Calculated properties

PBEsol on HSE06 bands + spin-orbit coupling run on Al2NP (Cm), uniaxial strain ∥ [100]: -1% finished: spherically averaged electron mobility μn (300 K) = 508.4 cm2/V·s, longitudinal electron mobility (parallel to stress, 300 K) = 438.3 cm2/V·s, μn (⊥ stress, avg., 300 K) = 543.4 cm2/V·s, one-third of the trace of the hole mobility tensor at 300 K = 88.93 cm2/V·s, hole mobility along the stress direction at 300 K = 39.48 cm2/V·s, average hole mobility perpendicular to the stress at 300 K = 113.7 cm2/V·s
PBEsol on HSE06 bands + spin-orbit coupling run on P (Amm2), +2% biaxial strain in the (001) plane finished: spherically averaged electron mobility μn (300 K) = 128.7 cm2/V·s, mean mobility of electrons parallel to the strained plane at T = 300 K = 138.2 cm2/V·s, electron mobility perpendicular to the strained plane at 300 K = 109.6 cm2/V·s, one-third of the trace of the hole mobility tensor at 300 K = 48.72 cm2/V·s, average hole mobility in the strained plane at 300 K = 56.54 cm2/V·s, hole mobility perpendicular to the strained plane at 300 K = 33.08 cm2/V·s; vs expt.: unstrained P (Cmce): electron mobility = 220 cm²/(V s) (polycrystal, 295 K, Hall mobility, Hall effect), hole mobility = 350 cm²/(V s) (polycrystal, 295 K, Hall mobility, Hall effect)